Simulation summary

BaSiTeO<sub>6</sub> [P-31c] | DFT-r2SCAN | principal EFG component V<sub>zz</sub> at the Ba site: -18.2 ×10²¹ V/m² | quadrupole asymmetry parameter for barium: 0.00 | modulus of the barium nuclear quadrupole coupling e²Qq/h: 104 MHz | position of the highest-frequency peak in the barium NQR spectrum: 52.0 MHz | principal EFG component V<sub>zz</sub> at the Si site: 0.04 ×10²¹ V/m² | quadrupole asymmetry parameter for silicon: 0.00
tetraindium tritelluride [Pnnm], valence-band holes | HSE06+SOC | Seebeck coefficient at 900 K and a carrier concentration of 1e+19 cm⁻³: 278 uV/K | Seebeck coefficient at 900 K and a carrier concentration of 1e+20 cm⁻³: 158 uV/K | Seebeck coefficient at 900 K and a carrier concentration of 1e+21 cm⁻³: 66 uV/K
TaNbW<sub>2</sub>B<sub>4</sub> [Pmm2] | DFT-r2SCAN | imaginary part of the interband dielectric function at 0.5 eV: 39 | imaginary part of the interband dielectric function at 0.75 eV: 43 | imaginary part of the interband dielectric function at 1 eV: 35 | imaginary part of the interband dielectric function at 1.25 eV: 26 | imaginary part of the interband dielectric function at 1.5 eV: 26 | imaginary part of the interband dielectric function at 2 eV: 16
Sr2CuAu4Si3 [P-4m2] | DFT-r2SCAN | worst-axis resistivity scaling figure of merit ρ<sub>0</sub> × λ: 32.3 ×10⁻¹⁶ Ω m²
alpha-tin(II) selenide, on the r2SCAN+rVV10 structure | r²SCAN0 | calculated bandgap: 1.81 eV [experimental value: band gap = 0.8 eV (orthorhombic layered (GeS type), single crystal, 300 K, optical reflectance)]
BaMgZn2Al [I-4m2] | DFT-r2SCAN | wavelength of the dip in reflectivity: 690 nm | reflectance R(λ<sub>dip</sub>): 54 %
La2Cu7Zn2Al [P2/m] | DFT-r2SCAN | average partial charge on lanthanum by Bader partitioning: 1.43 e | average partial charge on copper by Bader partitioning: -0.47 e | average partial charge on zinc by Bader partitioning: -0.23 e | average partial charge on aluminum by Bader partitioning: 0.89 e
CuMg4O5 [I4/mmm] | DFT-r2SCAN | second-order elastic constant C<sub>11</sub>: 333 GPa | second-order elastic constant C<sub>12</sub>: 61.9 GPa | second-order elastic constant C<sub>13</sub>: 114 GPa | second-order elastic constant C<sub>33</sub>: 310 GPa | second-order elastic constant C<sub>44</sub>: 135 GPa | second-order elastic constant C<sub>66</sub>: 89.1 GPa